STe3Zn4 (P-43m, cubic) by PBEsol => average volume per atom 26 Å^3/atom
Ga3V4 (I4/mmm, tetragonal) by r2SCAN => average volume per atom 14 Å^3/atom
AgF (P63/mmc) by PET-OMat-S (machine-learned potential) => average volume per atom 15 Å^3/atom; vs experimental value: AgF (Fm-3m): volume = 14.89 Å³/atom (diffraction)
Au2Co3Ta2 (R-3m, rhombohedral) by EAM (force field) => average volume per atom 15 Å^3/atom
CaYZn4 (Immm, orthorhombic) by r2SCAN => average volume per atom 21 Å^3/atom
AgCuSi (P63/mmc, hexagonal) by r2SCAN => average volume per atom 15 Å^3/atom
HgZn4Se3Te2 (R3m) by PET-MAD-S 1.6 (machine-learned potential) => average volume per atom 26 Å^3/atom
KSe6U2 (Immm, orthorhombic) by r2SCAN+rVV10 => average volume per atom 27 Å^3/atom; vs experimental value: volume = 27.17 Å³/atom (153 K, diffraction)